DFT results

| formula | symmetry | system | functional | remark | result | experimental value |
|---|---|---|---|---|---|---|
| magnesium lutetium aluminum oxide MgLuAlO4 | #160 | (11-20) surface, thickness t = 8.4 Å | BEEF-vdW | - | E_vac − E_VBM 5.7 eV | - |
| scandium zirconium oxide Sc4ZrO | #15 | (201) surface | r²SCAN | - | work function Φ 3.1 eV | - |
| monazite-type BiAsO4 | - | holes | HSE06+SOC | - | Seebeck coefficient α for a doping density of 1e+18/cm³ at 900 K 812 μV K⁻¹; Seebeck coefficient α for a doping density of 1e+19/cm³ at 900 K 614 μV K⁻¹; Seebeck coefficient α for a doping density of 1e+20/cm³ at 900 K 416 μV K⁻¹; Seebeck coefficient α for a doping density of 1e+21/cm³ at 900 K 217 μV K⁻¹ | - |
| titanium iron platinum antimonide Ti2FePtSb2 | #122 | - | r2SCAN+SOC | The undoped crystal's own electrons and holes change the coefficient by 10 μV/K or more up to 10¹⁹ per cm³ at 900 K, and the second set's often at heavier doping and lower temperature too. Those values hang on the gap, and on giving electrons and holes the same relaxation time. HSE06 gives these bands a gap of 1.55 eV | Seebeck coefficient S (undoped, DOS scattering, 600 K) -609 μV K⁻¹; Seebeck coefficient S (undoped, DOS scattering, 900 K) -347 μV K⁻¹ | - |
| niobium nickel silicide NbNiSi | #62 | spin-orbit: if heavy | r2SCAN with the coupling to phonons | - | r2SCAN electronic specific heat coefficient γ, including any spin-orbit correction 6.89 mJ/(mol K²) | - |
| lithium beryllium antimonide LiBeSb | #36 | Cd incorporated on the Li sublattice, substituted fraction x = 1/8 | r2SCAN+SOC | - | substitution energy 2.6 eV | - |
| alpha-quartz GeO2 | - | - | r²SCAN | - | powder d_eff 1.12 pm/V; maximum SHG coefficient d for parallel pump and harmonic polarizations 1.63 pm/V; Miller's ratio 0.152 pm/V | - |
| Nb5Te | Cmmm | - | r2SCAN+rVV10 | - | average volume per atom 18 Å3/atom | - |
| BiI2F | #71 | - | r2SCAN+SOC | - | valence-band spin splitting 0.00 meV; spin-splitting parameter α of the valence band 0.00 eV Å; conduction band spin-splitting energy 0.00 meV; k-linear conduction-band spin-splitting coefficient 0.00 eV Å | - |
| yttrium niobium ruthenium silicide Y2NbRuSi2 | #115 | - | r²SCAN | - | elastic modulus c11 159 GPa; elastic modulus c12 110 GPa; elastic modulus c13 67.5 GPa; elastic modulus c33 179 GPa; elastic modulus c44 55.7 GPa; elastic modulus c66 66.3 GPa | - |
| CrFe5Ni6 intermetallic | #12 | neutral Ni on the Fe site (next to 4 Fe and 8 Ni), 24-atom cell, chemical potentials of the pure elements | r²SCAN | - | E_form -0.1 eV | - |
| W2Mn3Si | P63/mmc | - | r2SCAN+SOC | - | orbital contribution to the W magnetic moment with spins oriented along the a axis -0.005 μB | - |
| MgZnPN3 | #9 | - | r²SCAN | - | E_form -0.8 eV/atom | - |
| In2USe3 | C2/m | - | r2SCAN+rVV10 | - | minimum U–Se interatomic distance 2.81 Å; minimum In–Se interatomic distance 3.09 Å | - |
| magnesium nickel oxide MgNi2O4 | #88 | at a temperature of 600 K | r2SCAN+U | - | 50% quantile of the κL-weighted phonon frequency distribution 88 cm-1; 90% quantile of the κL-weighted phonon frequency distribution 222 cm-1 | - |
| CaCo2GeO6 | C2/m | - | r²SCAN | - | E_form -1.9 eV/atom | - |
| Sc6Mg5Ag intermetallic | #65 | - | r²SCAN | - | electronic DOS at the Fermi energy 0.91 per eV per atom | - |
| barium copper sulfide BaCu2S2 | #141 | - | r²SCAN | - | average volume per atom 25 Å3/atom | BaCu2S2 (Pnma): volume = 19.51 Å³/atom (diffraction) |
| InSH | #6 | +1% [001] uniaxial strain | r2SCAN+D4 | - | electron effective mass 0.32 m0 | - |
| P-3m1 HfS2(0001) on P63mc AlN(0001)A | - | - | r2SCAN+rVV10 | - | work per unit area to separate the interface into two free surfaces 1.11 J/m²; shortest nearest-neighbor distance across the interface 1.69 Å; dipole potential step across the interface 1.32 eV | - |
| Sr3SnS4 | Pmm2 | 119Sn Mössbauer spectrum | r2SCAN+rVV10 | - | Sn Mössbauer shift δ (w.r.t. CaSnO3 or SnO2) 3.73 mm/s; nuclear quadrupole splitting of Sn -0.57 mm/s; EFG tensor eigenvalue Vzz for Sn 6.62 ×10²¹ V/m²; η of the EFG at Sn 0.42 | - |
| AlB2(10-12)/MgSb2O6(001) | - | - | r2SCAN+rVV10 | - | shortest nearest-neighbor distance across the interface 1.76 Å; dipole potential step across the interface -1.24 eV | - |
| Ta6CrMn5 intermetallic | #65 | - | r²SCAN | - | absolute value of the spin moment μS at the Cr site (SOC included) 0.33 μB; absolute value of the spin moment μS at the Mn site (SOC included) 0.12 μB; net spin magnetic moment including spin–orbit interaction 0.51 μB per formula unit | - |
| Sc5SiS5 | C2/m | (001) surface, ending in half a plane of S over ScS | r²SCAN | - | isotropic surface stress f (tensile positive) 0.3 N/m | - |
| La4Al3Cd | C2/m | - | PET-OMAD-S (machine-learned potential) | - | average volume per atom 26 Å3/atom | - |
| europium aluminum selenide EuAl2Se4 | #66 | - | r2SCAN+rVV10 | - | root-mean-square displacement of europium atoms along a at 298 K 0.131 Å; rms vibrational amplitude of Eu in the b direction at 298 K 0.107 Å; square root of the c-axis mean-square displacement (MSD) of Eu at 298 K 0.105 Å; root-mean-square displacement of aluminum atoms along a at 298 K 0.083 Å; rms vibrational amplitude of Al in the b direction at 298 K 0.108 Å; square root of the c-axis mean-square displacement (MSD) of Al at 298 K 0.109 Å | - |
| C16H12MnN8 | #15 | - | r2SCAN+rVV10 | - | elastic modulus c11 26.7 GPa; elastic modulus c12 13.9 GPa; elastic modulus c13 21.1 GPa; elastic modulus c22 21.2 GPa; elastic modulus c23 10.3 GPa; elastic modulus c33 20.8 GPa | - |
| lanthanum bismuth oxide La4Bi2O9 | #1 | Cl incorporated on the O sublattice, under growth conditions most conducive to the defect, on the 1a site at (0.17, 0.6, 0.58) | r2SCAN with HSE06 band edges | - | formation energy (charge +1, Fermi level at VBM) -1.77 eV; formation energy (charge 0, Fermi level at VBM) 0.87 eV; formation energy (charge -1, Fermi level at VBM) 2.85 eV | - |
| CaPt4Au8 intermetallic | #139 | - | r²SCAN | - | reflectance (λ = 450 nm) 50 %; reflectance (λ = 550 nm) 53 %; reflectance (λ = 633 nm) 56 %; reflectance (λ = 650 nm) 57 % | - |
| gold chromium telluride AuCrTe2 | #166 | - | r2SCAN+rVV10 | - | average Bader volume of Au 34.0 Å^3; average Bader volume of Cr 12.1 Å^3; average Bader volume of Te 32.5 Å^3 | - |
| melt-quenched amorphous Si0.48Y0.36Al0.16O1.74 | - | - | r2SCAN+rVV10 | a learned potential made the glass | optical relative permittivity ε_opt 2.91; static dielectric constant 9.43 | - |
| barium bismuth iron oxide Ba2BiFeO6 | #225 | at a temperature of 600 K | r2SCAN+U | - | frequency below which phonons contribute 50% of κL in 100 nm grains 85 cm-1; frequency below which phonons contribute 90% of κL in 100 nm grains 300 cm-1 | - |